First-principles data

## Sn₂In in C2/m, no. 12
r2SCAN meta-GGA results
field gradient Vzz (In): -2.46 ×10²¹ V/m²
field gradient's asymmetry (In): 0.50
quadrupole coupling size (In): 46.0 MHz
highest NQR line (In): 7.51 MHz
field gradient Vzz (Sn): -2.48 ×10²¹ V/m²
field gradient's asymmetry (Sn): 0.94

## Mn3GeC in Cmcm
r2SCAN meta-GGA results
field gradient Vzz (Ge): 8.97 ×10²¹ V/m²
field gradient's asymmetry (Ge): 0.66
quadrupole coupling size (Ge): 42.5 MHz
highest NQR line (Ge): 6.83 MHz
field gradient Vzz (C): -0.80 ×10²¹ V/m²
field gradient's asymmetry (C): 0.39

## InAg₁₄Cu in Amm2, no. 38
r2SCAN meta-GGA results
field gradient Vzz (Cu): 0.92 ×10²¹ V/m²
field gradient's asymmetry (Cu): 0.84
quadrupole coupling size (Cu): 4.92 MHz
highest NQR line (Cu): 2.73 MHz
field gradient Vzz (In): 1.29 ×10²¹ V/m²
field gradient's asymmetry (In): 0.52

## LaCeZn2As2O2 in P4mm
r2SCAN meta-GGA results
field gradient Vzz (La): 7.95 ×10²¹ V/m²
field gradient's asymmetry (La): 0.00
quadrupole coupling size (La): 39.6 MHz
highest NQR line (La): 8.49 MHz
field gradient Vzz (Zn): -0.79 ×10²¹ V/m²
field gradient's asymmetry (Zn): 0.68

## ordered SrIn₀.₅Al₁.₅ in Cm, no. 8
r2SCAN meta-GGA results
field gradient Vzz (In): 3.60 ×10²¹ V/m²
field gradient's asymmetry (In): 0.38
quadrupole coupling size (In): 67.2 MHz
highest NQR line (In): 11.1 MHz

## Al₈Y in I4/mmm, no. 139
r2SCAN meta-GGA results
field gradient Vzz (Y): -1.19 ×10²¹ V/m²
field gradient's asymmetry (Y): 0.00

## La₂PS in P4/mmm, no. 123
r2SCAN+rVV10 results
field gradient Vzz (P): 0.32 ×10²¹ V/m²
field gradient's asymmetry (P): 0.00
field gradient Vzz (S): -0.75 ×10²¹ V/m²
field gradient's asymmetry (S): 0.00
quadrupole coupling size (S): 1.26 MHz
highest NQR line (S): 0.631 MHz

## Y2RuAg in P4/mmm
r2SCAN meta-GGA results
field gradient Vzz (Y): 4.06 ×10²¹ V/m²
field gradient's asymmetry (Y): 0.66
field gradient Vzz (Ru): -6.59 ×10²¹ V/m²
field gradient's asymmetry (Ru): 0.00
quadrupole coupling size (Ru): 73.3 MHz
highest NQR line (Ru): 22.0 MHz

## sodium niobate in Pna2₁, no. 33
r2SCAN meta-GGA results
field gradient Vzz (Na): -0.63 ×10²¹ V/m²
field gradient's asymmetry (Na): 0.79
quadrupole coupling size (Na): 1.59 MHz
highest NQR line (Na): 0.871 MHz
field gradient Vzz (Nb): 2.59 ×10²¹ V/m²
field gradient's asymmetry (Nb): 0.59
expt.: NaNbO3 (Pmc21): quadrupole coupling 2.1 MHz (for Na, for ²³Na, the larger of two sites, by nuclear magnetic resonance, on a sample made by solid-state synthesis), field gradient asymmetry 0.7 (for Nb, give or take 0.1, by nuclear magnetic resonance)

## LiBaAgSiS4 in I-4
r2SCAN meta-GGA results
field gradient Vzz (S): 9.78 ×10²¹ V/m²
field gradient's asymmetry (S): 0.45
quadrupole coupling size (S): 16.4 MHz
highest NQR line (S): 8.49 MHz

## Al₇Ta in Fm3̄m, no. 225
r2SCAN meta-GGA results
field gradient Vzz (Ta): 0.00 ×10²¹ V/m²

## NpAuRbSe₃ in Cmcm, no. 63
r2SCAN+rVV10 results
field gradient Vzz (Rb): 1.67 ×10²¹ V/m²
field gradient's asymmetry (Rb): 0.70
quadrupole coupling size (Rb): 5.40 MHz
highest NQR line (Rb): 2.91 MHz